hybrid DFT (HSE06) predicts that the barium scandium zinc germanide BaScZn2Ge2 [P-3m1] has a calculated bandgap energy of 0.00 eV. DD-RSH-CAM gives C4H6Se2 [P2_1/c] a calculated bandgap energy of 3.40 eV. hybrid DFT (HSE06) gives boron subphosphide [R-3m] a calculated bandgap energy of 3.22 eV. In the lab, B6P (R-3m) shows a band gap of 3.3 eV (boron carbide type, 300 K, indirect, E perpendicular to c, optical absorption). DFT (PBEsol) gives CsCl-type RuSi [Pm-3m] (+1.12% shear strain between [110] and [001]) a calculated bandgap energy of 0.00 eV. In experiments on unstrained RuSi (P213), the band gap is 0.31 eV (activated resistivity). optB88-vdW predicts that the lanthanum nitride La4N3 [I4/mmm] has a calculated bandgap energy of 0.00 eV. r²SCAN+rVV10 gives Ge2 Pb1 Sn1 Te6 [P312] ((0001) in-plane biaxial strain of +0.5%) a calculated bandgap energy of 0.00 eV. hybrid DFT (HSE06) gives α-silver gallate [R-3m] a calculated bandgap energy of 2.03 eV. In the lab, it shows a band gap of 2.5 eV (3-layer polytype, powder, diffuse reflectance). hybrid DFT (HSE06) gives the lead germanide Pb3Ge5 [Amm2] ((010) in-plane biaxial strain of +1.5%) a calculated bandgap energy of 0.00 eV.